Benchmark for C15 HfV2

C44
- calculated, r²SCAN: 29.1 GPa
- calculated, PBE+D3: 3.6 GPa
- calculated, HSE06+D3: 57.5 GPa
- calculated, optB86b-vdW: 2 GPa
- calculated, PBE0: 62.3 GPa
- calculated, optB88-vdW: 2.2 GPa
- calculated, PBEsol: 2.3 GPa
- calculated, revPBE+D3: 5.9 GPa
- calculated, r²SCAN0: 74 GPa
- calculated, HSEsol: 52.5 GPa
- calculated, vdW-DF-cx: 2.6 GPa
- calculated, LAK: 48.4 GPa
- calculated, LDA: 7.2 GPa
- calculated, r²SCANh: 50.1 GPa
- lab: 17 GPa (200 K, sound velocity)

C11
- calculated, PBEsol: 163 GPa
- calculated, HSEsol: 214 GPa
- calculated, HSE06+D3: 226 GPa
- calculated, PBE0: 224 GPa
- calculated, optB86b-vdW: 159 GPa
- calculated, LDA: 187 GPa
- calculated, rev-vdW-DF2: 158 GPa
- calculated, LAK: 194 GPa
- calculated, r²SCAN: 152 GPa
- calculated, vdW-DF3-opt2: 161 GPa
- calculated, r²SCAN0: 225 GPa
- calculated, PBE+D3: 163 GPa
- calculated, r²SCANh: 202 GPa
- calculated, AM05: 160 GPa
- lab: 128 GPa (Laves C15, 200 K)

Debye temperature
- calculated, rev-vdW-DF2: 75 K
- calculated, optB88-vdW: 74.6 K
- calculated, PBEsol: 77.1 K
- calculated, vdW-DF3-opt2: 82.1 K
- calculated, PBE+D3: 91.4 K
- calculated, r²SCAN0: 372 K
- calculated, r²SCAN: 254 K
- calculated, vdW-DF-cx: 81.3 K
- calculated, r²SCANh: 330 K
- calculated, r²SCAN+rVV10: 241 K
- calculated, HSEsol: 339 K
- calculated, optB86b-vdW: 72.7 K
- calculated, PBE0: 359 K
- calculated, LDA: 131 K
- lab: 187 K (Laves phase, calorimetric)
- lab: 190 K (calorimetric, low-temperature specific heat)

Lattice constant a
- calculated, revPBE: 7.365 Å
- calculated, PBE: 7.318 Å
- calculated, revTPSS: 7.243 Å
- calculated, vdW-DF2: 7.43 Å
- calculated, LDA: 7.133 Å
- calculated, optB86b-vdW: 7.25 Å
- calculated, revPBE+D3: 7.178 Å
- calculated, PBEsol: 7.217 Å
- calculated, rev-vdW-DF2: 7.255 Å
- calculated, r²SCAN: 7.291 Å
- calculated, vdW-DF3-opt2: 7.245 Å
- calculated, BLYP: 7.384 Å
- calculated, AM05: 7.218 Å
- calculated, optB88-vdW: 7.278 Å
- lab: 7.35 Å (diffraction)
- lab: 7.412 Å (diffraction)
- lab: 7.382 Å (polycrystal, 295 K, powder X-ray diffraction)

Bulk modulus
- calculated, revPBE+D3: 158 GPa
- calculated, vdW-DF-cx: 155 GPa
- calculated, PBE+D3: 155 GPa
- calculated, r²SCANh: 123 GPa
- calculated, optB86b-vdW: 153 GPa
- calculated, LDA: 169 GPa
- calculated, PBEsol: 156 GPa
- calculated, HSEsol: 131 GPa
- calculated, AM05: 154 GPa
- calculated, r²SCAN+rVV10: 122 GPa
- calculated, vdW-DF3-opt2: 153 GPa
- calculated, PBE0: 124 GPa
- calculated, r²SCAN: 118 GPa
- calculated, optB88-vdW: 150 GPa
- lab: 117 GPa (sound velocity)

Band gap
- calculated, AM05: 0.00 eV
- calculated, r²SCAN: 0.00 eV
- calculated, rMS-RPBEl: 0.00 eV
- calculated, HSE06: 0.00 eV
- calculated, LDA+SOC: 0.00 eV
- calculated, revTPSS: 0.00 eV
- calculated, PBEsol+DMFT: 0.00 eV
- calculated, PBEsol: 0.00 eV
- calculated, LDA: 0.00 eV
- calculated, RPBE: 0.00 eV
- calculated, TPSS: 0.00 eV
- calculated, PBE: 0.00 eV
- calculated, r²SCAN+rVV10: 0.00 eV
- calculated, revPBE: 0.00 eV
- lab: 0 eV (C15 Laves (MgCu2 type), a metal, no gap)

C12
- calculated, rev-vdW-DF2: 149 GPa
- calculated, HSEsol: 72.2 GPa
- calculated, HSE06+D3: 76.1 GPa
- calculated, r²SCAN0: 56.8 GPa
- calculated, LAK: 61.8 GPa
- calculated, vdW-DF-cx: 152 GPa
- calculated, PBE0: 52.5 GPa
- calculated, AM05: 152 GPa
- calculated, LDA: 159 GPa
- calculated, r²SCANh: 66.9 GPa
- calculated, PBE+D3: 151 GPa
- calculated, vdW-DF3-opt2: 150 GPa
- calculated, r²SCAN: 81.6 GPa
- calculated, PBEsol: 152 GPa
- lab: 102 GPa (Laves C15, 200 K)

Poisson's ratio
- calculated, HSEsol: 0.293
- calculated, LAK: 0.316
- calculated, revPBE+D3: 0.478
- calculated, optB88-vdW: 0.49
- calculated, AM05: 0.492
- calculated, optB86b-vdW: 0.491
- calculated, vdW-DF-cx: 0.489
- calculated, r²SCAN: 0.365
- calculated, LDA: 0.473
- calculated, rev-vdW-DF2: 0.49
- calculated, PBEsol: 0.49
- calculated, r²SCANh: 0.293
- calculated, PBE0: 0.261
- calculated, HSE06+D3: 0.287
- lab: 0.37 (300 K, ultrasonic)

Volume
- calculated, r²SCAN+SOC: 16.08 Å³/atom
- calculated, PBE0: 17.44 Å³/atom
- calculated, LDA: 15.12 Å³/atom
- calculated, rMS-RPBEl: 16.1 Å³/atom
- calculated, rVV10: 16.51 Å³/atom
- calculated, PBEsol: 15.67 Å³/atom
- calculated, SevenNet-l3i5 (machine-learned potential): 16.31 Å³/atom
- calculated, r²SCAN: 16.15 Å³/atom
- calculated, PBE: 16.33 Å³/atom
- calculated, PET-OMat-S (machine-learned potential): 16.28 Å³/atom
- calculated, vdW-DF3-opt2: 15.85 Å³/atom
- calculated, PBE+D3: 15.67 Å³/atom
- calculated, optB88-vdW: 16.06 Å³/atom
- calculated, HSE06: 16.02 Å³/atom
- lab: 16.87 Å³/atom (diffraction)

Density
- calculated, PBE: 9.5 g/cm³
- calculated, r²SCAN: 9.611 g/cm³
- calculated, PBEsol: 9.91 g/cm³
- lab: 9.3 g/cm³ (Laves C15)